Simulation summary

| crystal | space group | case | theory | remark | result | measured |
|---|---|---|---|---|---|---|
| La2InSi2 | Pbam | - | DFT (r2SCAN) | - | nearest neighbours (Si–Si) 2.38 Å; nearest neighbours (In–Si) 2.98 Å; nearest neighbours (La–Si) 3.11 Å | - |
| melt-quenched amorphous Ge20Te30Se50 (at.%) | - | - | r²SCAN+rVV10 | a learned potential made the glass | static dielectric constant 16.9 | - |
| Er2O2Se | P-3m1 | - | DFT (r2SCAN) | - | volume 16.6 Å³ per atom | volume = 16.79 Å³/atom (diffraction) |
| CaLa2Au3 | Cmmm | - | DFT (r2SCAN) | - | resistivity times mean free path along worst axis 18.1 ×10⁻¹⁶ Ω m² | - |
| β-Ta2N(11-2-1) on tetragonal SnO2(101) | - | - | r²SCAN+rVV10 | - | shortest distance across 1.94 Å; interface dipole -1.21 eV | - |
| zinc-blende CdTe | F-43m | complex of a Ga-for-Cd substitution and an In-for-Cd substitution | DFT (r2SCAN) | - | metastable transition level above valence band (+2/+1) 1.08 eV; metastable transition level above valence band (+1/0) 1.07 eV | - |
| ordered CsBr0.4Cl0.6 | C2/m | - | r²SCAN+rVV10 | - | field gradient Vzz (Br) 0.96 ×10²¹ V/m²; field gradient's asymmetry (Br) 0.25; quadrupole coupling size (Br) 7.20 MHz; highest NQR line (Br) 3.64 MHz | - |
| rhombohedral LaAlO3 | R-3c | - | B3LYP | - | bulk modulus 189 GPa | bulk modulus = 177 GPa (rhombohedral perovskite, XRD) |
| SiSb4Se7 | P-3m1 | - | r²SCAN+rVV10 | - | formation energy -0.20 eV per atom | - |
| Sc6Si2TeSe3 | C2 | - | DFT (r2SCAN) | - | density of states within about 0.4 eV of the Fermi level 0.362 states/eV per atom; highest zone-centre vibration of the computed cell 355.1 cm⁻¹; energy of mixing from Sc3SiSe2 and Sc3SiTe2 in the Immm structure 13.19 meV/atom | - |
| SrInAlSe4 | P4/nbm | - | TASK | - | hole mass (harmonic mean over directions) 0.918 m_e | - |
| BiSb3S4Te2 | Cm | - | GAM | doubtful: it includes the strain energy of another functional's geometry | formation energy -0.10 eV per atom | - |
| BaLa2PtO5 | P4/mbm | Zr-for-La substitution | r²SCAN with HSE06 band edges | further charges may be stable | emission width at 300 K (hole capture at charge -1) 0.67 eV | - |
| K2Li2HfS4 | C2/m | - | DFT (r2SCAN) | - | energy above hull 0.0 meV/atom; cohesive energy 4.22 eV/atom; density 3.45 g/cm³; formation energy with spin-orbit coupling -1.659 eV/atom | - |
| Y2MnPt9 | P4/mmm | - | DFT (r2SCAN) | - | nearest neighbours (Mn–Pt) 2.76 Å; nearest neighbours (Pt–Pt) 2.76 Å; nearest neighbours (Y–Pt) 2.86 Å | - |
| Sr3Te4O11 | P-1 | - | DFT (r2SCAN) | - | largest Pockels coefficient 0.00 pm/V; largest n3r 0.00 pm/V; largest n3r over the permittivity along the field 0.00 pm/V | - |
| VCoGa2 | P4/mmm | - | DFT (r2SCAN) | - | electrons per atom (filled shells, Ga 4p) 2.4; band centre from the Fermi level (filled shells, Ga 4p) -4.31 eV | - |
| Mn2Ti3O8 | C2/m | - | r²SCAN+U | - | field gradient Vzz (Mn) -1.45 ×10²¹ V/m²; field gradient's asymmetry (Mn) 0.61; quadrupole coupling size (Mn) 11.6 MHz; highest NQR line (Mn) 3.27 MHz | - |
| B2 VRu | Pm-3m | Pd-for-vanadium substitution, dopant: Pd, 12.5% | DFT (r2SCAN) | - | density of states within about 0.4 eV of the Fermi level 1.194 states/eV per atom | - |
| wurtzite-derived Mg2SbN3 | - | Sb self-interstitial | r²SCAN with HSE06 band edges | further charges may be stable | transition level above valence band (+3/+1) 1.99 eV; transition level below conduction band (+3/+1) 0.71 eV | - |
| Re2SSeTe2 | P-1 | nanosheet, 1L nanosheet | HSE06+D3(BJ) | doubtful: it includes the strain energy of another functional's geometry | formation energy -0.24 eV per atom | - |
| ScPtAu2 | I4/mmm | - | DFT (r2SCAN) | - | bulk modulus 160 GPa | - |
| CsLiAuSb | R3m | - | r²SCAN+rVV10 | - | permittivity at 633 nm (ε1) 8.8; permittivity at 633 nm (ε2) 8.3 | - |
| RbCr2F12 | P1 | - | hybrid DFT (HSE06) | - | sizes of the largest moments within atomic spheres (Cr) 0.54 μB | - |